r2SCAN meta-GGA run on Ba6Ru3O12Cl2 (P-3m1) finished: distance to the next valence band of its spin = 0.01 eV
r2SCAN meta-GGA run on Y2Sc5 (C2/m) finished: elastic constant (C11) = 79.7 GPa, elastic constant (C12) = 37.9 GPa, elastic constant (C13) = 21.6 GPa, elastic constant (C22) = 69.9 GPa, elastic constant (C23) = 36.3 GPa, elastic constant (C33) = 90.5 GPa
r2SCAN meta-GGA run on FePd4In (C2/m) finished: states at the Fermi level per eV per atom of its element (Fe 3d) = 1.10, states at the Fermi level per eV per atom of its element (Pd 4d) = 0.28, states at the Fermi level per eV per atom of its element (In 5s) = 0.085, states at the Fermi level per eV per atom of its element (In 5p) = 0.34
HSE06 hybrid DFT run on Tl2TeBr6 (P4/mnc) finished: computed band gap = 2.63 eV [expt.: optical gap = 2.06 eV (optical)]
DFT (PBEsol) run on Li2MgSiTe4 (I-4) finished: shear modulus (Hill average) = 9.36 GPa, Young's modulus (Hill average) = 25.19 GPa, elastic constant C11 = 36.35 GPa, elastic constant C12 = 20.40 GPa, elastic constant C13 = 24.58 GPa
r²SCAN+rVV10 run on FrSmZnSe3 (Cmcm) finished: mean electron effective mass = 0.48 electron masses
a hydrogen-like model (on r²SCAN's band mass) run on willemite-type Zn2GeO4, H_i defect (remark: a hydrogen-like estimate) finished: defect's donor level, below the conduction-band bottom = 0.07 eV, defect's deepest level, from the nearer band edge = 0.07 eV
r²SCAN + spin-orbit coupling run on K2NaScBi2 (Ibam) finished: valence spin splitting = 0.00 meV, valence spin splitting coefficient α = 0.00 eV Å, conduction spin splitting = 0.00 meV, conduction spin splitting coefficient α = 0.00 eV Å
DFT (PBEsol) run on Al7Sb (P-6m2) finished: density of states within about 0.2 eV of the Fermi level = 0.494 states/eV per atom
r2SCAN meta-GGA run on SrGa2SnO6 (R-3) finished: electron Frohlich coupling = 1.90, electron polaron binding = 122 meV, electron polaron mass = 0.52 m_e, mean longitudinal polar phonon = 62 meV
r2SCAN meta-GGA run on Ba2Pd6Bi (C2/m) finished: interband ε2 (3 eV) = 10, interband ε2 (5 eV) = 6.6
r²SCAN+D3(BJ) run on MgCl2 (P63mc) (remark: without LO-TO splitting) finished: highest zone-center phonon frequency = 405 cm⁻¹
r2SCAN meta-GGA run on Pb6(BAs4O16)(AsO4) (P-4) finished: energy above hull = 0.0 meV/atom, cohesive energy = 4.48 eV/atom, density = 6.36 g/cm³, formation energy with spin-orbit coupling = -1.465 eV/atom [expt.: Pb6(AsO4)(B(AsO4)4) (phase not stated): density = 6.476 g/cm³ (single crystal, X-ray density)]
r²SCAN+rVV10 shifted to the HSE06 gap run on CsHoZnTe3 (Cmcm) finished: refractive index at 589 nm (along a) = 2.93, refractive index at 589 nm (along b) = 2.62, refractive index at 589 nm (along c) = 2.86
r2SCAN meta-GGA run on LaMgCu (C2/m) finished: permittivity at 633 nm (ε1) = -5.6, permittivity at 633 nm (ε2) = 16
r²SCAN+rVV10 run on SrBi2Ta2O9(110) [Cmc2_1] with a Zr(0001) [P6_3/mmc] overlayer finished: shortest distance across = 2.04 Å, interface dipole = 0.63 eV
r²SCAN+U+rVV10 run on AlMoF6 (R32) finished: largest atomic moment = 1.74 μB, magnetisation = 0.00 T, lead of parallel spins over the best other order = -3 meV per magnetic atom
DFT (PBEsol) run on LiZrIrNi (F-43m) finished: elastic constant C44 = 60.10 GPa, Poisson's ratio (Hill average) = 0.435
r²SCAN+rVV10 run on C28H18N6O10Zn2 (P-1) finished: shear modulus = 11.6 GPa, Young's modulus = 30.4 GPa, Poisson ratio = 0.31, density = 1.93 g/cm³, hydrostatic bulk modulus = 20.3 GPa, universal anisotropy index = 4.2
r²SCAN+U+rVV10 run on V(C4O4)F·2H2O (P2_1/c) finished: mean Bader charge (V) = 2.10 e, mean Bader charge (H) = 0.66 e, mean Bader charge (C) = 0.87 e, mean Bader charge (O) = -1.25 e, mean Bader charge (F) = -0.74 e
r2SCAN meta-GGA run on SrNbIr (P4/nmm) finished: absorption of a small sphere in water (400 to 700 nm) = 14 μm²/μm³, absorption of a small sphere in water (700 to 1350 nm) = 8.3 μm²/μm³
r²SCAN+rVV10 run on K2TlBSe3 (P21/m) finished: field gradient Vzz (B) = 2.29 ×10²¹ V/m², field gradient's asymmetry (B) = 0.03, quadrupole coupling size (B) = 2.25 MHz, highest NQR line (B) = 1.13 MHz
r²SCAN with HSE06 band edges run on BeSnP2 (I-42d), Sn vacancy (remark: further charges may be stable) finished: zero phonon line (electron capture at charge +1) = 1.29 eV, relaxation energy (electron capture at charge +1) = 0.33 eV, mean phonon energy (electron capture at charge +1) = 27 meV, lower bound on the Huang Rhys factor (electron capture at charge +1) = 12.4, classical barrier to nonradiative capture (electron capture at charge +1) = 0.68 eV, emission peak if radiative (electron capture at charge +1) = 0.95 eV
HSE06 hybrid DFT run on CdMnS2 (P3m1) finished: computed band gap = 2.84 eV [expt.: Mn0.5Cd0.5S (alloy): optical gap = 2.24 eV (powder, direct-gap plot, (αhν)^2, diffuse reflectance Tauc plot)]
r2SCAN meta-GGA run on Si2BAs (I-42d) finished: density = 3.63 g/cm³, energy above competing phases = 18 meV/atom, cohesive energy = 4.68 eV/atom
r2SCAN meta-GGA run on RuRh4Ga5 (P4/mmm) finished: mean Bader basin volume (Ru) = 16.0 Å³, mean Bader basin volume (Rh) = 16.3 Å³, mean Bader basin volume (Ga) = 10.8 Å³
r²SCAN+rVV10 run on C14H6CuN7 (C2221) finished: electron mass (along a) = 1.6 m_e, electron mass (along c) = 2.3 m_e
r²SCAN+rVV10 with HSE06 band edges run on arsenene on Bi2Te3 finished: electron barrier from the lower sheet into the upper = 1.43 eV
DD-r²SCANH run on AlHF2 (C2/c) finished: computed band gap = 10.53 eV
HSE06 hybrid DFT run on Ba3In2Ge3 (Cmcm) finished: computed band gap = 0.00 eV
r²SCAN+rVV10 run on Al(111)/olivine-type BeAl2O4(101) stack (remark: this method failed a lab check: a work of adhesion's change between two substrates) finished: work of separation = 1.19 J/m², work of adhesion (at most twice the metal's surface energy) = 1.19 J/m², contact angle = 81 degrees
r2SCAN meta-GGA run on Ca2FeIr4Si3 (P-4m2) finished: bulk modulus = 164 GPa